Simulation summary

We ran rMS-RPBEl on LiTaRuPb (space group No. 216) and found that its theoretical band gap is 0.86 eV.
We ran HSE06+D3(BJ) on SiP (space group P-3m1) and found that its theoretical band gap is 1.03 eV. In experiments on SiP (Cmc21), the band gap is 1.71 eV.
We ran DFT-r2SCAN on Sc2InSi2 (space group No. 127) and found that its theoretical band gap is 0.00 eV.
We ran DFT-r2SCAN on MgCd3TeS3 (space group No. 8) and found that its theoretical band gap is 1.77 eV.
We ran TPSS on Zr2C (space group No. 164) (at the lattice parameters of Ti2C) and found that its theoretical band gap is 0.00 eV.
We ran DFT-HSE06 on Mn2Si3O8 (space group No. 81) and found that its theoretical band gap is 2.76 eV.
We ran HSEsol on TaRhAl2 (space group No. 123) and found that its theoretical band gap is 0.00 eV.
We ran r2SCAN+U on Zn3FeB6O13 (space group No. 8) and found that its theoretical band gap is 2.61 eV.
When In3BP4 (space group R3m) is calculated with DFT-PBEsol, the theoretical band gap is 0.00 eV.
We ran DFT-HSE06 on Au2S (space group No. 224) and found that its theoretical band gap is 2.89 eV.
When Cs3PdAu2Br9 (space group No. 164) is calculated with r2SCAN+rVV10, the theoretical band gap is 0.00 eV.
We ran DFT-HSE06 on Ba4PbZn2Ge3O14 (space group No. 4) and found that its theoretical band gap is 3.67 eV.
When TeO3 (space group R-3c) (-1.6% uniaxial strain along [0001]) is calculated with TPSSh, the theoretical band gap is 2.59 eV. Experimentally, unstrained TeO3 (VF3-type rhombohedral (phase I, beta-TeO3), R-3c) has a band gap of 3.25 eV (powder).
When LiAuH2S2 (space group No. 6) is calculated with DFT-HSE06, the theoretical band gap is 1.78 eV.
When Cd3Sn2S2Te3 (space group No. 160) (at the lattice parameters of Mg3Sn2S2Te3) is calculated with DFT-HSE06, the theoretical band gap is 0.00 eV.
We ran DFT-HSE06 on CsV(PO4)2 (space group No. 12) and found that its theoretical band gap is 2.28 eV.